Simulation summary

## HfTeSe (P3m1)
r2SCAN results
V/N: 30 Å3/atom

## Cs2PbMnF6 (Fm-3m)
r²SCAN+U results
V/N: 19 Å3/atom

## rock-salt YSb (Fm-3m)
MS2 results
V/N: 29 Å3/atom
measured: volume = 29.28 Å³/atom (diffraction)

## Th6PdSi2 (I4/mcm)
r2SCAN results
V/N: 27 Å3/atom

## Mn6Au2Sn (P4/mmm)
r2SCAN results
V/N: 17 Å3/atom

## Cr2SbO6 (P-31c)
PBE results
V/N: 10 Å3/atom

## MnO (P-6m2)
r²SCAN+U results
V/N: 11 Å3/atom
measured: MnO (Fm-3m): volume = 10.96 Å³/atom (diffraction)

## CaYCo2O6 (Amm2)
r2SCAN results
V/N: 10 Å3/atom

## Nb2MoB6 (R-3m)
PBEsol results
V/N: 9 Å3/atom

## LaPt5 (P6/mmm)
r2SCAN results
V/N: 19 Å3/atom
measured: volume = 18.42 Å³/atom (diffraction)

## NaC7 (P2/m)
r²SCAN+rVV10 results
V/N: 10 Å3/atom

## ZrSnSi4C2Ge4 (Pmm2), superlattice with a 2 + 2 repeat
PBE results
V/N: 20 Å3/atom

## Rb2CeBr5 (Pnma)
r²SCAN+U results
V/N: 35 Å3/atom

## rhombohedral Sb (R-3m), +2% biaxial strain in the (0001) plane
PET-OMAD-S (machine-learned potential) results
V/N: 30 Å3/atom
measured: unstrained Sb (R-3m): volume = 29.99 Å³/atom (78 K, diffraction)

## CsSnIF2 (Cm)
r2SCAN results
V/N: 32 Å3/atom

## Na2MoO4 (Fd-3m)
PET-OMAD-S (machine-learned potential) results
V/N: 13 Å3/atom
measured: volume = 13.50 Å³/atom (298 K, diffraction)

## BaPr2MnS5 (I4/mcm)
r2SCAN results
V/N: 24 Å3/atom
measured: volume = 23.84 Å³/atom (diffraction)

## AlTeBr3Cl4 (P2_13)
HSE06+D3 results
V/N: 33 Å3/atom

## TiSiC2 (R3m)
r2SCAN results
V/N: 12 Å3/atom

## KF·2H2O (Pmc2_1)
r²SCAN+rVV10 results
V/N: 11 Å3/atom

## AlRh2V3O12 (Cmcm)
LDA results
V/N: 11 Å3/atom

## MgZn2P2 (Pmn21)
r2SCAN results
V/N: 20 Å3/atom

## RbSnF3 (Pnma)
r²SCAN+rVV10 results
V/N: 20 Å3/atom
measured: RbSnF3 (P21/c): volume = 20.64 Å³/atom (296 K, diffraction)

## NaFeO2 (P41212)
r²SCAN+U results
V/N: 14 Å3/atom
measured: NaFeO2 (Pna21): volume = 13.60 Å³/atom (diffraction)